Simulation summary

| Formula | Symmetry | Functional | Remark | Result | experiment |
|---|---|---|---|---|---|
| O4 Ta1 Y1 | P4̄m2 | PBEsol | - | mean atomic volume 11.2 Å^3/atom | O4 Ta1 Y1 (P2/c): volume 12.22 Å³/atom (diffraction) |
| RbCON4H | P-1 | r²SCAN | without LO-TO splitting | top zone-centre optical mode 2853 1/cm | - |